Simulation summary

CsTaTeO6 (No. 149); DFT (PBEsol); CBM effective mass 0.62 m0
LiCdPTe4 (No. 82); DFT (PBEsol); lowest Γ-point phonon frequency excluding acoustic modes (imaginary reported as negative) 23.88 1/cm
Sr3MgO (Pm-3m), F substituting for O, 1 in 8; DFT (PBEsol); substitution energy E_sub -0.08 eV
bismuth oxyselenide (No. 139), (101) face, terminated by Bi over O, from the bulk band edges; HSE06 hybrid DFT; surface ionization energy 4.52 eV; vs experiment: Bi2O2Se (I4/mmm): surface ionisation energy = 5.1 eV (n-type, valence band level)
Ba3Mg2In (No. 65); r2SCAN meta-GGA; real part of the dielectric constant at a wavelength of 633 nm -6.1; imaginary relative permittivity (2nk) at 633 nm 13
CdZn3Se3Te (No. 156); r2SCAN+D4 (remark: doubtful: the gap is so narrow that the bands may be inverted); hole eff. mass (directional harmonic avg.) 0.272 m0
Ba2GaSe3 (P21/m); r2SCAN meta-GGA; mean atomic volume 36.0 Å3/atom
Mn3Cr9S16 (No. 160); r2SCAN meta-GGA; magnetic moment 1.18 Bohr magnetons per atom
Sr2PtCu (No. 160); r2SCAN+rVV10; mean atomic volume 31.5 Å3/atom
PrFe2Ge2 (No. 139); r2SCAN meta-GGA (remark: metallic, and in good metals electrons carry most of the heat); K/μ 1.99; longitudinal wave velocity 4.84 km s⁻¹; vt 2.65 km s⁻¹; average sound speed v_avg 2.96 km s⁻¹; Debye temperature 337 K; minimum lattice contribution to the thermal conductivity 0.83 W/mK
Ti3AlC2 (P63/mmc); LAK; a-axis length 3.084 angstrom; c 18.735 angstrom; vs experiment: a = 3.06, c = 18.66 Å (powder, X-ray diffraction)
Ba3Fe2O5Te (No. 123); r2SCAN meta-GGA; compression modulus 86 GPa
Fr2NaTlF6 (Fm-3m); r2SCAN meta-GGA; energy separation between the two highest valence bands 0.00 eV
Au2AgZn (P4/mmm), at 12 GPa; DFT (PBEsol); lowest Γ-point phonon frequency excluding acoustic modes (imaginary reported as negative) 76.70 1/cm
NaPu2Cl8 (No. 2); r2SCAN+U; saturation magnetization 0.33 T
Si10B75N15 glass (at.%, density 2.677 g/cm³); r2SCAN+rVV10 (remark: a learned potential made the glass; this method failed its lab check; its conductivities tend to be low); AF thermal conductivity at 600 K 1.85 W/mK
KMgUCl6 (P-31c); r2SCAN+U; ΔHf -2.21 eV atom⁻¹
Ga5As4Sb (No. 119); HSE06 hybrid DFT; mean atomic volume 24.1 Å3/atom
Ti3Ni4Al2 (No. 164); r2SCAN meta-GGA; ΔHf -0.55 eV atom⁻¹
KTlI2 (R3m), +3% uniaxial strain along [11-20]; PET-OMat-S (machine-learned potential); lowest Γ-point phonon frequency excluding acoustic modes (imaginary reported as negative) 32.35 1/cm
chalcopyrite BeGeP2, (110) face; r2SCAN meta-GGA; surface ionization energy 5.64 eV
Sr4As2O (No. 139); r2SCAN and r2SCAN+rVV10; static dielectric constant ε0 30.7
KCdClBr2 (P21/m); r2SCAN meta-GGA; ΔHf -1.60 eV atom⁻¹
Ba2IrPtSn4 (No. 38); r2SCAN meta-GGA; imaginary dielectric function ε2 (interband only) at 3 eV 12; imaginary dielectric function ε2 (interband only) at 5 eV 7.7